Task: estimate the HSE result for Bi2SbSe4 (space group Imma).
Answer: V/N 29.3 A^3/atom

Task: estimate the r²SCAN result for Co4Fe2AlGa (space group Pmmn) (2 + 2 superlattice).
Answer: polycrystalline Poisson's ratio ν (Hill average) 0.261, longitudinal wave velocity of the polycrystalline aggregate 6.586 km/s, transverse wave speed c_T in a polycrystalline solid 3.746 km/s and Debye temperature from elastic constants 551.4 K

Q: What does DFT-LDA give for LaInSe2 (space group P21/m)?
A: The V/N is 25.4 A^3/atom.

Q: What does r2SCAN+rVV10 with HSE06 band edges give for In (101) [I4/mmm]/CdGeAs2 (101) [I-42d] (remark: this method failed a lab check: a barrier's change between two metals on one substrate)?
A: The Schottky barrier to the conduction band is 0.04 eV and the Schottky barrier to the valence band is 0.41 eV.

Task: estimate the r²SCAN result for TiSi3C4 (space group P3m1) ([0001] axis strained uniaxially by +0.8%).
Answer: elastic strain energy 0.961 meV per atom and tension-positive uniaxial stress 3.569 GPa

Q: What does r²SCAN give for MoIrSi (space group Pnma)?
A: The calculated band gap with SOC is 0.00 eV.

Q: What does HSE give for NiPt5Se12 (space group C2/m)?
A: The calculated band-gap energy is 0.13 eV.

Q: What does HSE give for the (10-10) face of hcp Ba (15.0 Å thick film)?
A: The electronic DOS in a window of about ±0.2 eV centered on the Fermi energy is 1.354 states/eV per atom.

Q: What does r²SCAN give for Hf4AuC2Sb (space group P-6m2)?
A: The DOS at the Fermi level is 0.56 per eV per atom.

Q: What does r2SCAN+U give for Li3MoCl6 (space group P-31c)?
A: The Weiss temperature is 0.44 K.

Q: What does r²SCAN give for PdPO4·H2O (space group C2/c)?
A: The magnetic moment is 0.00 μB/atom.

Q: What does r2SCAN+rVV10 give for Sr2ZnBiSb (space group P21/m)?
A: The Zn 3d PDOS per atom integrated over occupied states is 10, the centre of gravity of the occupied Zn 3d states with respect to the Fermi energy is -7.63 eV, the Bi 6s PDOS per atom integrated over occupied states is 1.8, the centre of gravity of the occupied Bi 6s states with respect to the Fermi energy is -10.92 eV, the Bi 6p PDOS per atom integrated over occupied states is 4.7 and the centre of gravity of the occupied Bi 6p states with respect to the Fermi energy is -2.16 eV.

Q: What does rVV10 give for Zr3S2Se4 (space group P-3m1) (+2% (0001) biaxial strain)?
A: The lowest zone-centre optic mode frequency (negative when imaginary) is 20.66 cm^-1.

Q: What does r2SCAN+U and HSE06 give for NiPtO3 (space group R-3)?
A: The wavenumber ν̃ of the most intense IR line is 570 cm^-1, the intensity of the strongest infrared line is 1195 km/mol, the sum of infrared (IR) band intensities is 2279 km/mol and the maximum polar-mode LO frequency ω_LO is 670 cm^-1.

Q: What does r2SCAN+U+rVV10 give for Ge2WF8 (space group P-1)?
A: The in-plane effective electron mass m*_e,∥ is 12 m_0, the electron DOS mass m_de is 13 m_0, the effective density of states in the conduction band at room temperature is 1.1e+21 cm⁻³, the separation between the lowest conduction band and the next one of the same spin is 0.89 eV, the hole effective mass m_p* is 31 m_0 and the in-plane hole effective mass is 27 m_0.

Task: estimate the r2SCAN+rVV10 result for ordered CrSe1.5S0.5 (space group P3m1).
Answer: √⟨u²⟩ per Cartesian component for Cr at 298 K 0.086 Å, √⟨u²⟩ per Cartesian component for Se at 298 K 0.091 Å and √⟨u²⟩ per Cartesian component for S at 298 K 0.092 Å

Task: estimate the r²SCAN result for a random substitutional alloy of TiZr (Zr fraction 0.75) (space group P63/mmc).
Answer: mixing energy 40.0 meV per atom, enthalpic interaction parameter 0.213 eV per shared site, crystallographic density D_x 6.08 g cm⁻³ and departure of the cell volume from Vegard's law (positive if larger) 0.5 %

Experimentally, CaZrO3 (Pm-3m) has a volume of 12.99 Å³/atom (diffraction).
Q: What does r²SCAN give for CaZrO3 (space group P4/mbm)?
A: The V/N is 13.2 A^3/atom.

Task: estimate the r²SCAN result for CaAg5 (space group F-43m) (remark: metallic, and in good metals electrons carry most of the heat).
Answer: electron thermal conductivity k_e at room temperature (WF law) 58 W/m·K, B/G 3.22, longitudinal speed of sound 3.67 km/s, transverse wave speed c_T 1.72 km/s, mean sound velocity v_m 1.94 km/s, Debye temperature (Θ_D) 213 K and minimum lattice thermal conductivity 0.54 W/m·K

Q: What does r²SCAN give for Sr4O2(SO4)S (space group P1)?
A: The ΔH_f is -2.50 eV/atom.

Q: What does r2SCAN+rVV10 give for AuTlSb (space group Pna21)?
A: The N(E_F) with SOC is 0.18 per eV per atom.

Q: What does r²SCAN give for K2CaH4 (space group I4/mmm)?
A: The energy above hull (E_hull) is 28 meV per atom, the atomisation energy per atom is 2.30 eV/atom and the crystallographic density D_x is 1.48 g cm⁻³.

Q: What does r2SCAN+rVV10 shifted to the HSE06 gap give for C4H5N2SCl (space group Cmcm)?
A: The direct absorption edge (α = 1 μm⁻¹) is 3.06 eV, the calculated E_onset − E_g is 0.11 eV, the direct absorption edge (α = 10 μm⁻¹) is 3.37 eV, the direct optical absorption coefficient α at λ = 589 nm is 0.00 per μm and the ideal PCE at 0.5 μm absorber thickness (direct transitions only) is 3.8 %.

Task: estimate the r²SCAN result for TaRuRhAl (space group F-43m).
Answer: absorption cross section per particle volume (C_abs/V) for a small sphere immersed in water, 400 to 700 nm 6.5 μm²/μm³ and absorption cross section per particle volume (C_abs/V) for a small sphere immersed in water, 700 to 1350 nm 5.2 μm²/μm³

Task: estimate the HISS result for vacancy-ordered double perovskite Rb2PbCl6 (in the Rb2PoCl6 lattice).
Answer: calculated E_g^dir 2.992 eV

Task: estimate the GGA-PBEsol result for NiAsTe (space group Pmn21) (in the NiAsSe lattice).
Answer: lowest zone-centre optic mode frequency (negative when imaginary) 90.11 cm^-1

Task: estimate the r2SCAN+rVV10 result for Rb8Zr6GeBr20 (space group Fm-3m).
Answer: V_zz(Rb) -6.64 ×10²¹ V/m², quadrupole asymmetry parameter for rubidium 0.00, Rb NQCC (absolute value) 21.4 MHz, Rb NQR frequency ν_NQR (highest line) 10.7 MHz, V_zz(Zr) -7.57 ×10²¹ V/m² and quadrupole asymmetry parameter for zirconium 0.00

Q: What does r2SCAN with HSE06 band edges give for the V_O defect in Rh2O3(II)-type Al2O3 (crystallographic site 4c, frac. coords. [0, 0.95, 0.25]) (remark: further charges may be stable)?
A: The zero-phonon line (ZPL) for hole capture at q = +1 is 4.13 eV, the E_rel (h⁺ capture at q = +1) is 1.84 eV, the average vibrational quantum for hole capture by a center of charge +1 is 69 meV, the lower limit of the Huang-Rhys parameter for hole capture at q = +1 is 26.8, the classical barrier ΔE_b for non-radiative hole capture in the +1 charge state is 0.71 eV and the luminescence peak if a centre of charge +1 captures a hole radiatively is 2.29 eV.

Q: What does r2SCAN+U give for KLiMnO2 (space group C2/m)?
A: The shear elastic modulus is 27.7 GPa, the Young's modulus is 72.2 GPa, the Poisson ratio is 0.30, the crystallographic density D_x is 3.29 g cm⁻³, the modulus of hydrostatic compression is 59.2 GPa and the elastic anisotropy index Aᵁ is 1.3.

In the lab, Ce (fcc, Fm-3m) shows a work function of 2.84 eV.
Q: What does r²SCAN give for the (311) surface of alpha-Ce (space group Fm-3m)?
A: The work function is 3.30 eV.

Q: What does GGA-PBEsol give for Sr3GeO (space group Imma)?
A: The ΔH_f is -1.49 eV/atom.

Q: What does r²SCAN give for RbLi3Se2 (space group C2/m)?
A: The effective electron mass at 17° to the c direction is 0.28 m_0, the electron mass in a direction 17° away from the perpendicular to the b–c plane is 0.34 m_0 and the effective electron mass in the b direction is 0.36 m_0.